First-principles data

We ran HSE06 on HfK2TeO6 in Fm-3m (under uniaxial strain of -1.2% in the [001] direction) and found that its computed Eg^dir is 4.466 eV. We ran r²SCAN with HSE06 band edges on interstitial copper in β-yttrium fluoride (remark: further charges may be stable) and found that its transition level ε(+3/+2) measured from the VBM is 1.53 eV, its transition level ε(+3/+2) measured down from the CBM is 8.73 eV, its transition level ε(+2/+1) measured from the VBM is 4.32 eV, its transition level ε(+2/+1) measured down from the CBM is 5.94 eV, its transition level ε(+1/-1) measured from the VBM is 7.61 eV and its transition level ε(+1/-1) measured down from the CBM is 2.64 eV. We ran r²SCAN+rVV10 on Sc3InN (100) on a trigonal silica (01-11) substrate and found that its shortest interatomic distance across the interface is 2.06 Å. When a gallium arsenide/In0.0625Al0.5625Ga0.375As0.3125P0.6875 heterostructure on GaAs(001) is calculated with HSE06+SOC, the conduction band lineup (second layer measured from the first layer) is 0.020 eV, the valence band lineup (first layer measured from the second layer) is 0.553 eV, the computed Eg(first layer) is 1.304 eV and the computed Eg(second layer) is 1.878 eV. We ran r2SCAN on BiAlGa in P-1 and found that its ΔEf is 0.1 eV per atom. We ran r²SCAN+rVV10 on chromium replacing iron in H4FeO2Br2 in C2/m (substituted fraction x = 1/5) (remark: doubtful: the moment doesn't fit the electron count, so bands are partly filled on this k-mesh) and found that its total spin moment per cell is 19.89 μB and its maximum spin magnetic moment on a single atom is 3.491 μB. We ran r²SCAN+SOC on NiCrAs in Pnma and found that its spin magnetization μ₀M is 0.89 T. Measurements on NiCrAs (P-62m) find a saturation moment per atom of 0.3713 μB (powder, 4.2 K, SQUID magnetometry). We ran r2SCAN on gadolinium oxyfluoride in R-3m and found that its net magnetic moment μ is 0.0 μB/atom.